DFT (PBEsol) predicts that In₂La [No. 74] has a net magnetic moment μ of 0.00 μB/atom.

DFT (PBEsol) predicts that CsFeC₃N₃ [No. 160] has a net magnetic moment μ of 0.00 μB/atom.

DFT (PBE) predicts that chalcopyrite LiGaTe2 [I-42d] has a net magnetic moment μ of 0.00 μB/atom.

DFT (PBE) predicts that TeO₂ [No. 14] has a net magnetic moment μ of 0.00 μB/atom.

r2SCAN+rVV10 gives Fe₃S₄ [No. 12] a net magnetic moment μ of 0.01 μB/atom. Measurements on Fe3S4 (Fd-3m) find a net moment of 0.534 μB/atom (at 5 K, from the saturation magnetisation, on a powder of microcrystals).

DFT (PBE) gives Zn₂Ni₃Sm [No. 191] (remark: 4f moments left out) a net magnetic moment μ of 0.00 μB/atom.

rev-vdW-DF2 gives PtP2S7 [C2] a net magnetic moment μ of 0.00 μB/atom.

r2SCAN meta-GGA gives ZnAu₂Lu [No. 166] a net magnetic moment μ of 0.00 μB/atom.

r2SCAN+U gives GdFe3(BO3)4 [R32] a net magnetic moment μ of 0.00 μB/atom.

DFT (PBE) gives RhLa₂Ge₂ [No. 12] a net magnetic moment μ of 0.00 μB/atom.

r2SCAN meta-GGA gives PdRb₂Se₂ [No. 71] a net magnetic moment μ of 0.00 μB/atom.

r2SCAN+rVV10 gives BaK₂Te₂ [No. 12] a net magnetic moment μ of 0.00 μB/atom.

r2SCAN+rVV10 gives HfUCs₂Te₆ [No. 225] a net magnetic moment μ of 0.00 μB/atom.

r2SCAN meta-GGA gives Pd₂ThBaP₂ [No. 194] a net magnetic moment μ of 0.00 μB/atom.

r2SCAN+rVV10 gives VO₅As [No. 12] a net magnetic moment μ of 0.00 μB/atom.

r2SCAN meta-GGA gives Fe₈N₇ [No. 216] a net magnetic moment μ of 0.00 μB/atom.